GGA-PBEsol run on 3C-silicon carbide in No. 216, -3% [001] uniaxial strain finished: volume = 10.3 Å³ per atom [experiment: unstrained SiC (F-43m): volume = 10.35 Å³/atom (diffraction)]
r²SCAN+rVV10 run on TlBi2O4Br in No. 32 finished: volume = 17.9 Å³ per atom
GGA-PBE run on CaPt3 in No. 221 finished: volume = 17.2 Å³ per atom
GGA-PBE run on rocksalt sodium bromide in No. 225 finished: volume = 27.5 Å³ per atom [experiment: volume = 26.65 Å³/atom (305 K, diffraction)]